At the PBEsol+DMFT level, the (010) surface of Ru3Ga2Al (Cmmm) (12.7 Å film) shows an electronic heat capacity coefficient γ of 19.854 mJ/(mol K²). At the DFT (r2SCAN) level, Cs₃Ir₂H₉ (P6₃/mmc) shows an isochoric heat capacity (50 K) of 94 J/(mol K), an isochoric heat capacity (100 K) of 116 J/(mol K), an isochoric heat capacity (200 K) of 148 J/(mol K), an isochoric heat capacity (298 K) of 185 J/(mol K), an isochoric heat capacity (600 K) of 259 J/(mol K) and an isochoric heat capacity (1000 K) of 302 J/(mol K). At the r²SCAN+rVV10 level, Y₆C₂Bi₃ (I4/mmm) shows an energy above hull of 21 meV/atom, a cohesive energy of 5.28 eV/atom, a states at Fermi level of 0.32 per eV per atom, an unenhanced Sommerfeld coefficient of 8.2 mJ/(mol K²), a density of 6.83 g/cm³ and a formation energy with spin-orbit coupling of -0.795 eV/atom. According to DFT (r2SCAN), PbGe(PO4)2 (C2/c) has a vibrational entropy (50 K) of 22 J/(mol K), a vibrational entropy (100 K) of 61 J/(mol K), a vibrational entropy (200 K) of 140 J/(mol K), a vibrational entropy (298 K) of 210 J/(mol K), a vibrational entropy (600 K) of 370 J/(mol K) and a vibrational entropy (1000 K) of 509 J/(mol K). According to PBEsol+DMFT, Rh6CuNiAl4 (I4/mmm) (-1.2% biaxial strain in the (001) plane) has an electronic heat capacity coefficient γ of 30.49 mJ/(mol K²). According to DFT (r2SCAN), Zn2TaN3 (Cmc21) has an isochoric heat capacity (50 K) of 23.4 J/(mol K), an isochoric heat capacity (100 K) of 54.0 J/(mol K), an isochoric heat capacity (200 K) of 91.2 J/(mol K), an isochoric heat capacity (298 K) of 113.4 J/(mol K), an isochoric heat capacity (600 K) of 138.0 J/(mol K) and an isochoric heat capacity (1000 K) of 145.2 J/(mol K). According to PBEsol+DMFT, delafossite PdCoO₂ (+2.4% [11-20]/[0001] shear strain) has an electronic heat capacity coefficient γ of 1.408 mJ/(mol K²). Experimentally, unstrained PdCoO2 (R-3m) has a Sommerfeld coefficient of 1.28 mJ/(mol K²). According to r²SCAN+rVV10, ZrTeS (Pm) has an energy above hull of 134 meV/atom, a cohesive energy of 5.15 eV/atom, a states at Fermi level of 0.50 per eV per atom, an unenhanced Sommerfeld coefficient of 3.54 mJ/(mol K²), a density of 5.53 g/cm³ and a formation energy with spin-orbit coupling of -1.291 eV/atom.